Simulation summary

We ran r2SCAN meta-GGA on Li8AlN (P3m1) and found that its theoretical band gap is 0.00 eV.
Measurements on NaOsO3 (Pnma) find a band gap of 0.1 eV (extrapolated to 0 K, by optical conductivity). We ran r2SCAN meta-GGA on NaOsO3 (Im-3) and found that its theoretical least direct gap is 0.66 eV.
Experimentally, GaAs (F-43m) at ambient pressure has a Young's modulus of 117 GPa, a C44 of 59.5 GPa (298 K) and a Poisson's ratio of 0.244 (isotropic average of measured elastic constants). Experimentally, GaAs (zincblende, F-43m) at ambient pressure has a shear modulus of 48.8 GPa (isotropic polycrystal average), a C11 of 122.1 GPa and a C12 of 53.8 GPa (300 K, recommended value). We ran PET-OMAD-S (machine-learned potential) on zinc-blende GaAs (F-43m) (at 8 GPa) and found that its shear modulus (Hill average) is 39.01 GPa, its Young's modulus (Hill average) is 103.7 GPa, its elastic constant C11 is 133.6 GPa, its elastic constant C12 is 85.41 GPa, its elastic constant C44 is 53.86 GPa and its Poisson's ratio (Hill average) is 0.330.
We ran r²SCAN+D3(BJ) on a free-standing 2D crystal of tin(IV) oxide (P63mc) (1 layer) and found that its cleavage energy is 0.38 J/m2.
We ran r²SCAN+rVV10 on Bi2InSe4Cl (R3m) and found that its volume is 28.1 Å³/atom.
We ran GGA-PBEsol on TiWC2 (P63/mmc) and found that its phonon-limited resistivity at 300 K along the best direction is 26.97 μΩ cm, its ratio of the highest to the lowest resistivity by direction is 1.38, its phonon-limited resistivity at 77 K by Ziman's formula is 2.35 μΩ cm, its rise of the phonon-limited resistivity with temperature at 300 K is 0.486 % per K, its Drude lifetime of the electrons at 300 K is 41.8 fs and its plasma energy in PBEsol is 1.99 eV.
When Cu (Fm-3m) (-1.5% biaxial strain in the (001) plane) is calculated with DFT-LDA, the resistivity times mean free path, ρλ (in the basal plane) is 6.293 10⁻¹⁶ Ω m², the resistivity times mean free path, ρλ (along c) is 6.176 10⁻¹⁶ Ω m², the energy relative to the unstrained cell is 3.292 meV/atom and the mean in-plane stress, positive in tension is -3.135 GPa.
When a (0001) film of NbSi2 (about 9 Å thick, with Ta for the outermost Nb) is calculated with r2SCAN meta-GGA, the density of states within about 0.2 eV of the Fermi level is 0.707 states/eV per atom.